Calculated properties

AlBN2 (R3m, #160), biaxial ε∥ = -0.8%, (0001) plane | PBEsol on HSE06 bands + spin-orbit coupling | electron mobility at 300 K (mean over directions): 292.6 cm²/(V s) | electron mobility at 300 K (in the strained plane, on average): 237.0 cm²/(V s) | electron mobility at 300 K (normal to the strained plane): 403.8 cm²/(V s) | hole mobility at 300 K (mean over directions): 40.44 cm²/(V s) | hole mobility at 300 K (in the strained plane, on average): 55.18 cm²/(V s) | hole mobility at 300 K (normal to the strained plane): 10.95 cm²/(V s)
zinc-blende GaP (F-43m) | PBEsol on HSE06 bands + spin-orbit coupling | electron mobility at 300 K (mean over directions): 280.4 cm²/(V s) | hole mobility at 300 K (mean over directions): 237.8 cm²/(V s); vs experiment: electron mobility 150 cm²/(V s) (298 K), hole mobility 150 cm²/(V s) (300 K, handbook's upper value for pure samples)